Computed values

Ni3Co [P63/mmc], +2.4% biaxial strain in the (0001) plane, other dimensions held / HISS (remark: doubtful: the run may have ended in a false, metastable or unconverged electronic or spin state) / total magnetic moment per atom 1.22 Bohr magnetons per atom; vs experiment: unstrained Ni3Co (alloy, Fm-3m): saturation moment per atom = 0.9625 μB (magnetic induction)
ZnSnP2 (100) [I-42d]/Si3Ge (110) [P-4m2] [diamond structure (100)] / HSE06 (remark: not checked against measurements) / valence band discontinuity ΔEv (positive if higher in ZnSnP2) -0.77 eV / conduction band discontinuity ΔEc (positive if higher in ZnSnP2) 0.12 eV
cubic InCa [Pm-3m], (100) surface, Ca termination above In / r2SCAN / workfunction 2.78 eV
monoclinic PtPd8Nb2 [C2/m] / r2SCAN / ρ × λ (worst axis) 21.5 ×10⁻¹⁶ Ω m²
Ag2MgF8 [P21/c], at 300 K / r2SCAN / lattice thermal conductivity (κl) along [100] 2.7 W/(m K) / lattice thermal conductivity along the b axis 1.1 W/(m K) / lattice thermal conductivity along the c axis 2.2 W/(m K)
tetragonal AlInAg2Se4 [I-4] / the RPA on formation and cohesion (on r2SCAN's orbitals) / RPA cohesive energy 3.22 eV per atom
orthorhombic Ga5Ni6Mg [Cmmm] / r2SCAN / position of the reflectivity dip 580 nm / reflectivity at the dip 41 %
orthorhombic HgBa2S5 [Pnma] / r2SCAN+rVV10 / shear modulus 18.5 GPa / Young's modulus E 47.6 GPa / Poisson's coefficient ν 0.29 / ρ_calc 4.82 g cm⁻³ / hydrostatic bulk modulus 35.8 GPa / A^U 0.40
Gd3Cu3Sb4 [I-43d] / r2SCAN / shear modulus 53.7 GPa / Young's modulus E 132 GPa / Poisson's coefficient ν 0.23 / ρ_calc 8.59 g cm⁻³ / hydrostatic bulk modulus 80.4 GPa / A^U 0.00
LaAgSn2 [Cmcm] / r2SCAN / number of electrons in occupied 5d states per La atom 2.1 / La 5d-band center vs. EF (occupied states) -2.16 eV / number of electrons in occupied 4f states per La atom 0.1 / La 4f-band center vs. EF (occupied states) -1.49 eV / number of electrons in occupied 4d states per Ag atom 9.7 / Ag 4d-band center vs. EF (occupied states) -5.66 eV
monoclinic Sr3BaP2Br2 [Cm] / r2SCAN+SOC / hole-band spin splitting 0.00 meV / conduction-band spin splitting 0.00 meV
tetragonal Pt3Sb [I4/mmm] / r2SCAN+SOC (remark: The undoped crystal's own electrons and holes change the coefficient by 10 μV/K or more up to 10²¹ per cm³ at 300 K, up to 10²¹ at 600 K and up to 10²¹ at 900 K, and the second set's often at heavier doping and lower temperature too. Those values, of which some even have their sign reversed, hang on the overlap, and on giving electrons and holes the same relaxation time. HSE06 gives these bands no gap) / intrinsic S at 300 K -7 uV/K / intrinsic S at 600 K -8 uV/K / intrinsic S at 900 K -7 uV/K
orthorhombic CaSrBN2Cl [Pnma] / r2SCAN / B0 58 GPa
orthorhombic Al6PdRu5 [Immm] / r2SCAN / plasma frequency 5.1 eV / ⟨v_F²⟩^(1/2) 0.45 ×10⁶ m/s / Allen–Dynes logarithmically averaged phonon energy 22 meV / root-mean-square phonon energy ħω_2 weighted by electron–phonon coupling 26 meV / Eliashberg function moment 2∫ω α²F(ω) dω 180 meV² / phonon energy at 50% of the integrated e-ph coupling strength λ 21 meV
rhombohedral NpNa4Sb3Te8 [R-3m] / r2SCAN+rVV10 / Vzz(Sb) 2.35 ×10²¹ V/m² / EFG asymmetry parameter η at the Sb site 0.88 / absolute value of the nuclear quadrupole coupling constant of antimony 30.9 MHz / highest Sb NQR frequency 8.33 MHz
orthorhombic SnBaOTe [Pnma] / r2SCAN+rVV10 / electron density-of-states effective mass 0.44 mₑ / CB effective density of states at 300 K 7.3e+18 cm⁻³ / ΔE to next CB 0.04 eV / effective mass of a hole (m*h) 0.56 mₑ / density of states effective mass of holes 1.5 mₑ / effective density of states in the valence band at 300 K 4.5e+19 cm⁻³